DFT results

At the r2SCAN level, La₃Co₂Sn₇ in Cmmm, orthorhombic shows a net spin moment of 0.12 μB per atom. At the PBEsol level, MnGaGe in P4/nmm, tetragonal ((001) in-plane biaxial strain of +2%) shows a net spin moment of 0.55 μB per atom. Measurements on unstrained MnGaGe (P4/nmm) find a saturation moment per atom of 0.5533 μB (4.2 K, saturation magnetization). According to r2SCAN, RhPd4Pt4 in I4/mmm has a net spin moment of 0.52 μB per atom. At the r2SCAN level, Bi₄IrO₉ in R-3c, rhombohedral (remark: the magnetic order is undecided) shows a net spin moment of 0.00 μB per atom. At the OFR2 level, VFeSb in P6₃/mmc, hexagonal shows a net spin moment of 0.00 μB per atom. At the r2SCAN level, La3Mn4Sn4 in Immm shows a net spin moment of 0.00 μB per atom. According to HSE06, Fe₂Ir₂Mn₂AlGa in P-4m2, tetragonal has a net spin moment of 2.03 μB per atom. According to r2SCAN+rVV10, CrZn₃P₄ in P-1, triclinic has a net spin moment of 0.00 μB per atom. According to r2SCAN+rVV10, Na₃TaSe₄ in P-42₁c, tetragonal has a net spin moment of 0.00 μB per atom. According to r2SCAN, CoNiAs in Amm2 has a net spin moment of 0.00 μB per atom. According to rev-vdW-DF2, CaI2 in P-3m1 has a net spin moment of 0.00 μB per atom. According to r2SCAN, Ta₄Mn₅CoAl₂ in P-4m2, tetragonal (remark: the magnetic order is undecided) has a net spin moment of 0.29 μB per atom.